Compound & Symmetry & Case & Method & Result & experiment \\
\hline
Cd3Pt4Al & I4/mmm & - & PET-OMAD-S (machine-learned potential) & V/N 16.1 Å3/atom & - \\
RbMnP$_3$O$_9$ & Pnma, #62 & - & r²SCAN+U & average Rb Bader charge 0.91 e; average Mn Bader charge 1.66 e; average P Bader charge 3.86 e; average O Bader charge -1.57 e & - \\
PtNiCu$_6$ & C2/m, #12 & - & r²SCAN & unit-cell edge length a 7.980 Å; lattice parameter b 3.649 Å; lattice parameter c 7.314 Å; volumetric mass density 11.12 g/cm³; nearest-neighbor distance averaged over all atoms 2.485 Å; β (conventional cell) 117.1 deg & - \\
Cu2NiSn & Fm-3m & - & revPBE+D3 & E$_f$ 0.02 eV atom⁻¹ & Cu2NiSn (alloy, Fm-3m): formation enthalpy -56.39 kJ/mol (298 K, tin solution drop calorimetry) \\
Ag3PS4 & P-43n & holes & HSE06 + SOC & Seebeck coefficient at 300 K and a carrier concentration of 1e+18 cm⁻³ 619 μV/K; Seebeck coefficient at 300 K and a carrier concentration of 1e+19 cm⁻³ 421 μV/K; Seebeck coefficient at 300 K and a carrier concentration of 1e+20 cm⁻³ 230 μV/K; Seebeck coefficient at 300 K and a carrier concentration of 1e+21 cm⁻³ 80 μV/K & - \\
TaRhGa & P$\bar{6}$2m, #189 & - & r²SCAN & reflectance at 450 nm 55 %; reflectance at 550 nm 55 %; reflectance at 633 nm 56 %; reflectance at 650 nm 56 % & - \\
V4W3Ru & Pmmm & - & r²SCAN & real part of the dielectric function at 633 nm -3.3; Im(ε) at 633 nm 32 & - \\
Pt6SnGe & P4/mmm & - & r²SCAN & V/N 15.8 Å3/atom & - \\
SrAs & P$\bar{6}$2m, #189 & temperature: 300 & self-consistent phonons (a learned potential corrected by r²SCAN+rVV10, on DFT's structure as the potential relaxed it when warm) & static ω$_{min}$ in the supercell (SCPH, r2SCAN-corrected ML potential, T = 300 K) 34 1/cm; static-limit frequency of the lowest-lying mode that doubles the unit cell, from SCPH at 300 K with a machine-learned potential corrected to the r2SCAN level 55 1/cm; static ω(Γ) of the lowest optical branch at T = 300 K (SCPH, ML potential corrected to r2SCAN) 88 1/cm; lattice anharmonicity σ at 300 K calculated by SCPH with an r2SCAN+rVV10-corrected machine-learning force field 0.20; volume at 300 K from SCPH with an r2SCAN-corrected machine-learned potential 30.89 Å3/atom; vibrational free energy at 300 K from SCPH with an r2SCAN-corrected potential -41.9 meV atom⁻¹ & - \\
ScIrSn & F$\bar{4}$3m, #216 & - & r²SCAN & calculated electronic band gap 0.00 eV & - \\
SrLi2SiTe4 & I-42m, tetragonal & - & r²SCAN+rVV10 & E$_f$ -0.99 eV atom⁻¹ & - \\
K$_3$BiAs$_6$Se$_{12}$ & P$\bar{3}$, #147 & - & r²SCAN+rVV10 and r²SCAN & electron–LO-phonon coupling constant α$_e$ 1.07; electron polaron binding energy 19 meV; effective mass of the electron polaron 0.44 mₑ; Fröhlich electron-phonon coupling parameter for holes 1.99; hole polaron binding energy 37 meV; hole polaron effective mass 2.1 mₑ & - \\
MgHfCu$_2$ & P4/mmm, #123 & - & r²SCAN & electronic DOS at the Fermi energy 0.46 per eV per atom & - \\
orthorhombic SnWO$_4$(010) slab & - & - & r²SCAN & surface ionization potential (IP) 5.27 eV & - \\
AgTiNbO$_5$(001) slab & P2$_1$/m, #11 & on: cation & r²SCAN & energy of adsorption of H$_2$O at a metal or metalloid ion site -0.95 eV; energy of adsorption of NH$_3$ at a metal or metalloid ion site -1.36 eV; ΔΔE_ads(H$_2$O − NH$_3$) at a metal/metalloid ion site 0.41 eV & - \\
half-Heusler ScPtBi & - & absolute temperature 300 K & r²SCAN & median phonon mean free path for heat conduction 87 nm; median velocity of the phonons responsible for heat conduction 1.8 km s⁻¹; thermal-conductivity-weighted median phonon lifetime 51 ps & - \\